DFT results

At the r²SCAN+rVV10 level, Bi2Te in P-3m1 shows an average QTAIM charge of Bi of 0.27 e and an average QTAIM charge of Te of -0.54 e.

At the PBEsol+DMFT at 600 K with a fixed double counting, paramagnetic level, Hf6Co8Be15 in Fm-3m shows a DMFT spectral gap in the paramagnetic state of 0.0 eV, a DFT+DMFT mass enhancement factor of 1.19, a Sommerfeld parameter γ per f.u. in dynamical mean-field theory (DMFT) of 54.9 mJ/(mol K²), a DMFT instantaneous local magnetic moment of 1.364 Bohr magnetons and a long-time μ_loc (DMFT) of 0.17 Bohr magnetons.

According to r²SCAN+rVV10, TiAl(101) on ZrO2(210) (polar orthorhombic hafnia structure) has an interfacial separation of 1.90 Å.

According to r²SCAN+rVV10, C6H5BrN2O2 in Pna21 has an energy above the convex hull of 436 meV per atom, an atomisation energy per atom of 4.77 eV per atom and a ρ_calc of 2.08 g/cm³.

In experiments on MgTiO3 (R-3), the thermal conductivity is 7.53 W/(m K) (commercial dielectric ceramic grade). At the Boltzmann equation in PET-MAD, on a structure that the potential relaxed and DFT didn't level, MgTiO3 in R-3 (temperature: 300) shows an off-diagonal share of the lattice thermal conductivity at 300 K in an MLIP-based BTE calculation of 5.27 %, a Γ_4ph/Γ_total of heat-carrying modes (300 K, BTE, ML potential) of 5.5 %, a MLIP-BTE mean free path Λ_50 at 50% thermal conductivity accumulation at 300 K of 37.1 nm, a 300 K lattice thermal conductivity (LTC) along a from the Peierls–Boltzmann equation using a machine-learned potential of 12.30 W m⁻¹ K⁻¹, a κ_L along b at 300 K (BTE, MLIP) of 12.30 W m⁻¹ K⁻¹ and a κ_L,c(300 K) from MLIP + phonon BTE of 12.33 W m⁻¹ K⁻¹.

At the r2SCAN level, LaMoMnSi2 in I-4m2 shows an unscreened free-carrier plasma energy ħω_p of 1.75 eV, a lowest unscreened intraband plasma energy over electric-field directions of 1.29 eV, a lowest plasmon excitation energy of 15.73 eV, an α_s (opaque sample) of 48 %, a visible light transmittance of a 10 nm film of 23 % and a hyperbolic window width of 0.00 eV.

At the r2SCAN level, Li2UZr2S6 in C2/m shows a Li–S nearest-neighbor distance of 2.57 Å, a Zr–S nearest-neighbor distance of 2.60 Å and a U–S nearest-neighbor distance of 2.73 Å.

At the PBEsol level, V8W in I4/mmm (remark: without LO-TO splitting) shows a highest-frequency Γ mode without LO–TO splitting of 266 1/cm.

According to r²SCAN + spin-orbit coupling, electron carriers in Rb2LiPO4 in Cmc21 has a Seebeck coefficient at 300 K and a carrier concentration of 1e+18 cm⁻³ of -395 uV/K, a Seebeck coefficient at 300 K and a carrier concentration of 1e+19 cm⁻³ of -205 uV/K and a Seebeck coefficient at 300 K and a carrier concentration of 1e+20 cm⁻³ of -64 uV/K.

At the r2SCAN level, Li2ScInO4 in P2/m shows a DOS effective mass m_d* of the conduction band of 0.48 m₀, a CB effective density of states at 300 K of 8.5e+18 cm^-3, an energy separation between the two lowest conduction bands of 0.83 eV, an effective mass (holes) of 2.2 m₀, a hole DOS mass m_dh of 8.1 m₀ and a N_v at 300 K of 5.8e+20 cm^-3.

At the r2SCAN level, SrNi2P2 in I4/mmm shows an ε′(633 nm) of -3.0 and an imaginary permittivity ε″ at 633 nm of 4.8.

According to HSE06, CaNi3(P2O7)2 in P21/c has a calculated band gap of 5.6 eV.

At the r²SCAN+rVV10 level, the interface between Tl (0001) and YB-ended YB2 (11−21) (remark: this method failed its lab check) shows an interface separation energy of 1.20 J m-2, an effective work of adhesion min(W_sep, 2γ_metal) of 0.94 J m-2 and a Young–Dupré contact angle of 0 deg.

In the lab, SrGeO3 (cubic perovskite, Pm-3m) shows a smallest direct gap of 3.5 eV. In the lab, SrGeO3 (triclinic, P-1) shows a density of 4.47 g/cm³ (direct density measurement). According to r²SCAN0, α-SrGeO3 has a calculated E_g^dir of 6.54 eV, a ρ_calc of 4.39 g/cm³ and a formation energy ΔE_cp relative to the most competing phases of -36 meV per atom.

At the r²SCAN with HSE06 band edges level, K vacancy in KBH4 in P42/nmc (in equilibrium with the phases into which the crystal would decompose) shows an E_f(q = +1, E_F = E_VBM) of 1.34 eV and an E_f(q = -1, E_F = E_VBM) of 7.08 eV.

At the r²SCAN+rVV10 level, Sn3SeS2 in C2/c shows a zz component of the Se electric-field-gradient tensor in its principal axis system of -2.45 ×10²¹ V/m² and an electric field gradient asymmetry η at the selenium nucleus of 0.24.